Table 8. Atomic electron affinity of some elements
Element	EA (eV)
Cl	3.61
Ar	unbound